DFT results

Ca5Al4 [C2/m, monoclinic]; DFT-r2SCAN; elastic constant (C11): 50.5 GPa; elastic constant (C12): 26.4 GPa; elastic constant (C13): 21.0 GPa; elastic constant (C22): 63.4 GPa; elastic constant (C23): 21.9 GPa; elastic constant (C33): 61.8 GPa
LiBe2AsH2 [P2_1/m, monoclinic]; DFT-r2SCAN; distance to the next valence band: 0.11 eV
TaAu5 [C2/m], (100) surface, 11.9 Å film; vdW-DF3-opt1; work function: 4.80 eV
NaMn5Br12 [C2/m]; r2SCAN+U+rVV10; nearest neighbours (Mn–Br): 2.59 Å; nearest neighbours (Na–Br): 2.85 Å
Tl2Mn2InS6 [C2/m, monoclinic]; DFT-r2SCAN; volume: 23.1 Å³/atom
hexagonal C40 TiSi2, +1% isotropic strain within the (10-10) plane; DFT-r2SCAN; lattice constant c: 6.628 Å; density: 4.049 g/cm³; mean distance to the nearest neighbour: 2.585 Å; shortest distance from Si to its first shell of neighbours: 2.573 Å; longest distance from Si to its first shell of neighbours: 2.784 Å; strain normal to the (10-10) plane: -0.266 %; vs experiment: TiSi2 (P6422): a = 4.71, c = 6.53 Å (film, convergent-beam electron diffraction with pattern matching); unstrained TiSi2 (Fddd): density = 4.13 g/cm³ (pycnometry)
KC4O3N2H4Br [P2_1/c, monoclinic]; DFT-r2SCAN; shear modulus: 7 GPa; Young's modulus: 19 GPa
Rb2VCl4F2 [C2/m, monoclinic]; r2SCAN+U+rVV10; mean electron effective mass: 31.00 m_e
C6H4Ag2N8 [Pna2_1, orthorhombic], v_{H}, crystallographic site 4a located at 0.15, 0.78, 0.26; r2SCAN+rVV10 with HSE06 band edges; transition level above valence band (+1/0): 0.46 eV; transition level below conduction band (+1/0): 2.39 eV; transition level above valence band (0/-1): 1.41 eV; transition level below conduction band (0/-1): 1.43 eV
Sc2InAl3N6 [P-3m1, trigonal], -0.8% isotropic strain within the (0001) plane; AM05; theoretical smallest direct gap: 1.793 eV
BiFe2InO6 [R3, rhombohedral], 300 K; r2SCAN+U; frequency below which heat is carried in 100 nm grains (50%): 58 cm-1; frequency below which heat is carried in 100 nm grains (90%): 223 cm-1
Hf4GaSn2N2 [P-6m2, hexagonal]; DFT-r2SCAN; formation energy: -0.98 eV/atom
BaMg5As4 [P-3m1, trigonal], v_{As}, Wyckoff position 2d (1/3, 2/3, 0.39), most favorable growth conditions for the defect; r2SCAN with HSE06 band edges (remark: further charges may be stable); formation energy with Fermi level in mid gap: 1.00 eV
Mg2HfO4 [C2/m, monoclinic]; DFT-r2SCAN; electron Frohlich coupling: 2.45; electron polaron binding: 181 meV; electron polaron mass: 0.93 m_e; hole Frohlich coupling: 3.70; hole polaron binding: 275 meV; mean longitudinal polar phonon: 71 meV
KBaUBr6 [P-31c, trigonal]; r2SCAN+U; band centre from the valence band top (filled shells, U 5f): -0.08 eV; electrons per atom (filled shells, Br 4p): 5.6; band centre from the valence band top (filled shells, Br 4p): -3.26 eV
Bi2Fe4O9 [Pbam]; HSE06, corrected for spin-orbit coupling; theoretical band gap: 3.57 eV; vs experiment: band gap = 2.1 eV (approximate value)